Calculated properties

[r²SCAN] Nb₄MnRu₅ [No. 12]: Bader partial charge averaged over Nb sites = 1.17 e, Bader partial charge averaged over Mn sites = 0.14 e, Bader partial charge averaged over Ru sites = -0.97 e
[r²SCAN+rVV10 with HSE06 band edges] orthorhombic ScAlN₂(110) [wurtzite (10-10)] with a cubic Rb₂O(110) overlayer: valence band discontinuity ΔE_v (positive if higher in the film) = -0.04 eV, conduction band discontinuity ΔE_c (positive if higher in the film) = -1.50 eV
[r²SCAN] Chevrel phase YbMo₆Se₈: total magnetic moment per atom = 0.03 μ_B/atom
[r²SCAN+rVV10] La4SeS3 [Pm-3m]: CIELAB lightness L* = 61, redness (a*) = 29, CIELAB b* = 10, CIELAB chroma C* = 31
[r²SCAN+rVV10] Bi₂SnS₄ [No. 12]: S 3p orbital occupancy per atom = 4.7, occupied S 3p band center relative to the valence band maximum = -3.11 eV
[GGA-PBEsol] Y3ScAl2In2N8 [P2/m]: VRH shear modulus G = 63.79 GPa, Young's modulus (Voigt–Reuss–Hill average) = 172.0 GPa, VRH Poisson's ratio = 0.348, isotropic aggregate V_P = 6.710 km s⁻¹, polycrystalline transverse sound velocity = 3.238 km s⁻¹, Debye temperature from elastic wave velocities = 472.4 K
[r²SCAN with HSE06 band edges] BaGe₂P₂ [No. 105], Vac_Ge defect, site 4e at 0.17 0.5 0.62, in the growth that favours it most: defect formation energy at the valence band maximum (q = +2) = 0.77 eV, defect formation energy at the valence band maximum (q = +1) = 1.03 eV, defect formation energy at the valence band maximum (q = 0) = 1.39 eV, defect formation energy at the valence band maximum (q = -2) = 4.20 eV, defect formation energy at the valence band maximum (q = -3) = 5.54 eV, defect formation energy at the valence band maximum (q = -4) = 6.60 eV
[HSE] InP, O_P-P_In pair: E_b (energy released on pairing) for p-type limit, E_F = E_v = 0.39 eV, E_b (energy released on pairing) for E_F = E_v + E_g/2 = 1.32 eV, E_b (energy released on pairing) for n-type limit, E_F = E_c = 1.84 eV, E_b (energy released on pairing) for neutral pair from neutral constituents = 1.84 eV
[GGA-PBEsol] half-Heusler VNiSb, at 2.5 GPa: total magnetic moment per atom = 0.65 μ_B/atom
[r²SCAN+U and r²SCAN] Mg₂NiO₄ [No. 74]: peak center of the strongest Raman line = 602 1/cm, area percentage of the strongest Raman peak = 36, scattering efficiency per unit path length and solid angle of the strongest Raman peak = 1400 ×10⁻⁹ per cm per sr, total Raman scattering efficiency S = 3800 ×10⁻⁹ per cm per sr, directionally averaged high-frequency permittivity = 5.40
[r²SCAN] LaRu₂In₂C [No. 123]: formation energy from the elements = -0.24 eV per atom
[r²SCAN] LaPd₂Sn [No. 62]: mean atoms-in-molecules (AIM) basin volume for La = 22.5 Å3, mean atoms-in-molecules (AIM) basin volume for Pd = 22.3 Å3, mean atoms-in-molecules (AIM) basin volume for Sn = 21.7 Å3
[r²SCAN] GaAlN2 [Pna21], neutral N vacancy, N-rich: formation energy = 5.17 eV
[r²SCAN] La₂MgIn [No. 123]: bulk elastic modulus = 42 GPa
[r²SCAN+rVV10] MgGaTe₃ [No. 11]: second-order elastic constant C46 = 1.7 GPa
[r²SCAN] BaYb3O4 [R-3m] (remark: the magnetic order is undecided): maximum local magnetic moment = 0.21 Bohr magnetons, μ_0M = 0.00 T, magnitude of the spin polarization at the Fermi level = 0.00 %, FM stabilisation energy against the most favourable competing order = -1 meV per magnetic atom
[rVV10] C₁₀H₁₆N₂O₃Se₄ [No. 15], on the lattice of C10H16N2O3S4 (remark: without LO-TO splitting): top zone-centre optical mode = 3093 1/cm
[r²SCAN with HSE06 band edges] zircon-type YAsO4 [I41/amd], Si on As's site (remark: further charges may be stable): ZPL (e⁻ capture at q = 0) = 4.29 eV, structural relaxation energy after a defect of charge 0 captures an electron = 1.24 eV, ⟨ħω⟩ (e⁻ capture, initial q = 0) = 65 meV, lower bound on the HR factor for electron capture at charge 0 = 19.2, classical barrier for electron capture by multiphonon emission at a center of charge 0 = 1.87 eV, E_em (radiative e⁻ capture, initial charge 0) = 3.05 eV
[r²SCAN+rVV10] amorphous 19.8Al₂O₃–37.1SiO₂–28.7HfO₂–14.4MgO (mol%) (remark: a learned potential made the glass): specific mass = 4.62 g/cm³
[r²SCANh] Cu₁₆Zn₇SnGe₈S₃₂ [No. 81]: cell volume per atom = 18.9 Å3/atom
[r²SCAN] TiV3NiZn [I4/mmm]: formation energy from the elements = -0.07 eV per atom
[r²SCAN+U] Tl2PuO2F4 [C2/m]: site-projected magnetic moment of Pu = 1.67 Bohr magnetons, site-projected magnetic moment of O = -0.11 Bohr magnetons
[HSE] BaTiTe3 [P3m1]: computed minimum direct band gap = 0.879 eV
[GGA-PBEsol] LaNi₂Si [No. 166]: cell volume per atom = 16.9 Å3/atom [experiment: volume 17.63 Å³/atom (293 K, diffraction)]